DFT results

SrRh2(SeO3)4 (P2/m) / r²SCAN / calculated direct band gap: 1.74 eV
RbLiSrCl4 (P21/m) / HSE06 / calculated direct band gap: 6.42 eV / calculated SOC-corrected band gap: 6.41 eV
Hg3(AsO4)Br (P2_13) / HSE06 / calculated direct band gap: 3.09 eV / calculated SOC-corrected band gap: 2.93 eV / calculated lowest direct energy gap with spin–orbit effects: 3.00 eV
Hf5Pt2Cu3In3Sn2 (C2) / HSE06 / calculated direct band gap: 0.49 eV / calculated SOC-corrected band gap: 0.18 eV
Dy2CuGe4O12 (P-1) / r²SCAN (remark: 4f levels left out) / calculated direct band gap: 2.21 eV
C14H20O2 (P-1) / HSE06 / calculated direct band gap: 4.42 eV / calculated SOC-corrected band gap: 4.42 eV
Cs2CoPu3O12 (R-3m) / HSE06 / calculated direct band gap: 1.76 eV
CsRbRe2O8 (R-3m) / HSE06 / calculated direct band gap: 6.09 eV / calculated SOC-corrected band gap: 5.95 eV / calculated lowest direct energy gap with spin–orbit effects: 6.07 eV
Ba3Sr3Ag4Te14 (P-3) / HSE06 / calculated direct band gap: 1.12 eV
Na2Yb(CO3)2F (C2/c) / r²SCAN / calculated direct band gap: 0.71 eV / calculated SOC-corrected band gap: 0.65 eV
AlSi4C4N (R3m) / HSE06 / calculated direct band gap: 3.48 eV / calculated density: 3.24 g/cc / energy relative to the most stable decomposition products: 28 meV/atom
LaCrSnO6 (P-31c) / HSE06 / calculated direct band gap: 2.07 eV / calculated SOC-corrected band gap: 2.04 eV
C8H22I6N2 (P-1) / HSE06 / calculated direct band gap: 2.29 eV / calculated SOC-corrected band gap: 1.98 eV / calculated lowest direct energy gap with spin–orbit effects: 2.03 eV
Co(O2)F4 (P-1) / HSE06 / calculated direct band gap: 0.16 eV
Na2LiP3O9·4H2O (P-1) / r²SCAN / calculated direct band gap: 5.97 eV
Fe2Mo3O8 (Cmc2_1) / r2SCAN+U / calculated direct band gap: 1.58 eV [lab value: Fe2Mo3O8 (polar hexagonal A2Mo3O8 (kamiokite type), P63mc): band gap 1.0 eV (single crystal, optical transmittance)]
LiScSi (F-43m) / HSE06 / calculated direct band gap: 1.28 eV
CaAg3O(PO4)3 (P2_1/m) / HSE06 / calculated direct band gap: 0.97 eV
CoSn2O5 (Cmcm) / HSE06 / calculated direct band gap: 2.42 eV / calculated SOC-corrected band gap: 2.28 eV
trichloromethane (CHCl3) (Pnma) / HSE06 / calculated direct band gap: 6.23 eV / calculated SOC-corrected band gap: 6.23 eV
LaSb3Te6 (P21/m) / r2SCAN+rVV10 / calculated direct band gap: 0.69 eV / calculated SOC-corrected band gap: 0.43 eV
low quartz (silicon dioxide) / r2SCAN0 / calculated direct band gap: 9.33 eV / calculated density: 2.66 g/cc / energy relative to the most stable decomposition products: -396 meV/atom [lab value: density 2.65 g/cm³ (β-quartz (low-temperature form, trigonal), 293 K); SiO2 (P42/mnm): optical gap 8.75 eV (single crystal, 290 K, optical absorption threshold)]
LiPr2(CN2)2F3 (C2/c) / HSE06 (remark: 4f levels left out) / calculated direct band gap: 5.09 eV / calculated SOC-corrected band gap: 4.94 eV
CuPSe4 (C2/c) / r2SCAN+rVV10 / calculated direct band gap: 0.83 eV
Be3(BO3)(CO3)(OH) (P2_1) / HSE06 / calculated direct band gap: 7.19 eV / calculated density: 1.93 g/cc / energy relative to the most stable decomposition products: 27 meV/atom
CeNpSe2S (Cmcm) / HSE06 / calculated direct band gap: 0.85 eV
SnGeS3 (P21/c) / r2SCAN+D4 / calculated direct band gap: 1.96 eV [lab value: band gap 2.23 eV]
Pb2(C2O4)Cl2 (C2/m) / HSE06 / calculated direct band gap: 4.37 eV / calculated SOC-corrected band gap: 4.10 eV / calculated lowest direct energy gap with spin–orbit effects: 4.10 eV
C2H5N3OS (P2_1/c) / r2SCAN+rVV10 / calculated direct band gap: 3.98 eV
Mg3As2I12 (P2/m) / HSE06 / calculated direct band gap: 2.75 eV / calculated SOC-corrected band gap: 2.58 eV / calculated density: 4.27 g/cc / energy relative to the most stable decomposition products: 33 meV/atom
Cs2PdAuO4 (Amm2) / HSE06 / calculated direct band gap: 1.24 eV
CaTaSi4C2N5 (Cmc21) / HSE06 / calculated direct band gap: 2.22 eV